Calculated properties

cubic MoFe$_4$Cu in F$\bar{4}$3m
functional: r2SCAN meta-GGA
interband ε$_2$ at 0.5 eV: 87
interband ε$_2$ at 0.75 eV: 80
interband ε$_2$ at 1 eV: 56
interband ε$_2$ at 1.25 eV: 40
interband ε$_2$ at 1.5 eV: 34
interband ε$_2$ at 2 eV: 27

tetragonal Y$_3$TaRu$_4$ in P4/mmm
functional: r2SCAN meta-GGA
electric field gradient (EFG) V$_{zz}$ at tantalum nuclei: 2.39 ×10²¹ V/m²
Ta quadrupolar asymmetry parameter η$_Q$: 0.00
size of the Ta NMR quadrupolar coupling C$_Q$: 183 MHz
highest Ta NQR frequency: 39.2 MHz

cubic Y$_2$PdAg in Fm$\bar{3}$m
functional: r2SCAN meta-GGA
density of states within about 0.4 eV of the Fermi energy: 0.653 states/eV per atom

monoclinic C$_{10}$H$_{10}$N$_4$O$_3$ in C2
functional: r2SCAN+rVV10 shifted to the HSE06 gap
static index of refraction (electronic only): 1.84
electronic part of the relative permittivity (ε$_{el}$): 3.37
optical constant n at 589 nm: 1.91
long-wavelength birefringence: 0.313
Δn at 589 nm: 0.367
Abbe number: 13

MgNi4O8 in R-3m
functional: r2SCAN+U
modulus of rigidity: 74 GPa
Young's modulus (Y): 183 GPa

tetragonal SrBePF in P4/nmm
functional: r2SCAN meta-GGA
E$_f$: -2.13 eV/atom

cubic Sc$_3$AlO in Pm$\bar{3}$m
functional: r2SCAN meta-GGA
ν$_{VRH}$: 0.239
speed of sound (longitudinal, polycrystalline): 7.560 km s⁻¹
v$_t$ (polycrystal): 4.426 km s⁻¹
Debye temperature (elastic): 570.3 K

Y4PdPt5 in C2/m
functional: r2SCAN meta-GGA
average Bader volume of Y: 14.6 Å³
average Bader volume of Pd: 19.2 Å³
average Bader volume of Pt: 25.3 Å³

tetragonal Y$_2$SnSe in I4$_1$/amd
functional: r2SCAN+rVV10
electronic density of states N(E$_F$) with SO coupling: 0.17 per eV per atom

Au2PbP2 in Cmcm
functional: r2SCAN meta-GGA
E$_f$: -0.18 eV/atom

C2H6O2N4 in P21/c
functional: r2SCAN meta-GGA
r2SCAN band gap without spin-orbit coupling: 3.10 eV

WRh3As5 in C2/m
functional: r2SCAN+rVV10
E$_f$: -0.34 eV/atom

monoclinic In$_4$P$_6$N$_{12}$S in Cm, valence-band holes
functional: r2SCAN with spin–orbit coupling
remark: The undoped crystal's own electrons and holes change the coefficient by 10 μV/K or more up to 10¹⁹ per cm³ at 900 K, and the second set's often at heavier doping and lower temperature too. Those values hang on the gap, and on giving electrons and holes the same relaxation time. r2SCAN usually makes a gap too narrow. HSE06 gives these bands a gap of 1.52 eV
Seebeck coefficient at 300 K and a carrier concentration of 1e+18 cm⁻³: 625 μV K⁻¹
Seebeck coefficient at 300 K and a carrier concentration of 1e+19 cm⁻³: 427 μV K⁻¹
Seebeck coefficient at 300 K and a carrier concentration of 1e+20 cm⁻³: 236 μV K⁻¹
Seebeck coefficient at 300 K and a carrier concentration of 1e+21 cm⁻³: 78 μV K⁻¹

cubic perovskite KCuF$_3$, neutral Cu vacancy defect, 40-site supercell
functional: HSE06 hybrid DFT
density of states within about 0.4 eV of the Fermi energy: 0.231 states/eV per atom

hexagonal BaNi$_3$Ge$_2$ in P6$_3$/mmc
functional: r2SCAN meta-GGA
bare conduction-electron plasma energy E$_p$: 4.54 eV
minimum unscreened plasma energy over polarizations: 1.86 eV
energy of the lowest-lying plasmon: 12.29 eV
plasmonic FOM (−Re ε/Im ε) at 633 nm: 0.12
solar absorptivity of the opaque material: 44 %
luminous transmittance of a 10 nm thick film: 41 %

Y2CrRuO7 in No. 74
functional: r2SCAN+U
ω$_p$: 0.98 eV
RMS Fermi velocity: 1.60 ×10⁵ m/s
resistivity–mean free path product (ρλ): 85.1 ×10⁻¹⁶ Ω m²
lowest free-carrier plasma energy: 0.94 eV
plasma frequency along the direction where it is highest: 1.02 eV
resistivity × MFP along the best axis: 78.2 ×10⁻¹⁶ Ω m²

trigonal In$_2$SeS in P3m1
functional: r2SCAN+rVV10
energy above hull (E$_{hull}$): 159 meV atom⁻¹
atomisation energy per atom: 3.29 eV/atom
volumetric mass density: 4.39 g cm⁻³

tetragonal NbV$_5$C$_4$ in P4/m
functional: HSE06 hybrid DFT
E$_f$: -0.37 eV/atom

CsNaS in P63/mmc
functional: DFT (PBEsol)
frequency of the lowest Γ-point optical mode (negative values denote imaginary frequencies): 43.16 cm⁻¹
orientationally averaged electronic relative permittivity ε$_r$,∞: 3.888
direction-averaged lattice contribution to the thermal conductivity at 300 K: 1.037 W m⁻¹ K⁻¹
κ$_{lat}$ ⊥ c at 300 K: 1.208 W m⁻¹ K⁻¹
lattice contribution to the c-axis thermal conductivity at 300 K: 0.695 W m⁻¹ K⁻¹
orientation-averaged phonon thermal conductivity at 300 K for isotopically pure material: 1.038 W m⁻¹ K⁻¹

cubic RbBTiO$_4$ in F$\bar{4}$3m
functional: DFT (PBEsol)
theoretical E$_{gap}$: 4.00 eV

rhombohedral Y$_2$IrSe in R$\bar{3}$m
functional: r2SCAN meta-GGA
electronic density of states N(E$_F$) with SO coupling: 0.63 per eV per atom

monoclinic TeSe$_2$ in P2$_1$, conduction-band electrons
functional: HSE06 with spin–orbit coupling
maximum PF/τ at 300 K with a Seebeck coefficient of at least 100 μV/K in magnitude: 11 ×10¹⁰ W/(m K² s)

NiAs-type MgS
functional: r2SCAN meta-GGA
E$_f$: -1.65 eV/atom
experiment: MgS (Fm-3m): formation enthalpy -345 kJ/mol, or -1.79 eV/atom (298 K, thermochemical tables)

trigonal Th$_2$Pa$_2$O$_9$ in P$\bar{3}$m1
functional: r2SCAN meta-GGA
incompressibility: 204 GPa

monoclinic Li$_4$MnOF$_5$ in C2/m
functional: r2SCAN+U
V/N: 9.5 Å^3/atom

TiSi (001) (Pnma) deposited on KDyS$_2$ (10$\bar{1}$4) (R$\bar{3}$m)
functional: r2SCAN+rVV10
shortest nearest-neighbor distance across the interface: 2.44 Å
interfacial dipole: 0.860 eV

YPd$_2$Sn, (110) surface slab, approx. thickness 7 Å, Rh instead of the outermost Pd
functional: TASK
density of states within about 0.2 eV of the Fermi energy: 0.601 states/eV per atom

triclinic KPr(SO$_4$)$_2$(001) slab in P$\bar{1}$, outermost layer O, subsurface SO and O, from the bulk band edges
functional: r2SCAN meta-GGA
remark: 4f levels left out
E$_{vac}$ − E$_{CBM}$: 2.30 eV

Fd-3m YRh2(110) on Cc Cu2SnS3(010)
functional: r2SCAN+rVV10
shortest nearest-neighbor distance across the interface: 2.30 Å
interfacial dipole: -1.29 eV

tetragonal ZrFe$_5$Si$_3$ in P4/mmm
functional: r2SCAN meta-GGA
modulus of rigidity: 79.5 GPa
Young's modulus (Y): 206 GPa
Poisson coefficient: 0.29
volumetric mass density: 6.45 g cm⁻³
bulk modulus −V(∂P/∂V): 166 GPa
universal anisotropy: 1.9

TlGa3Al2P6 in P3m1
functional: MACE-MPA-0 (machine-learned potential)
frequency of the lowest Γ-point optical mode (negative values denote imaginary frequencies): 34.91 cm⁻¹

tetragonal Zr$_5$Ge$_3$ in I4/mcm
functional: r2SCAN meta-GGA
net magnetization: 0.00 μB per atom